Simulation summary

| Crystal | Space group | Functional | Volume per atom [Å³ per atom] | experiment |
|---|---|---|---|---|
| 10H-silicon carbide | P3m1, No. 156 | PET-OMat-S (machine-learned potential) | 10.5 | volume 10.34 Å³/atom (diffraction) |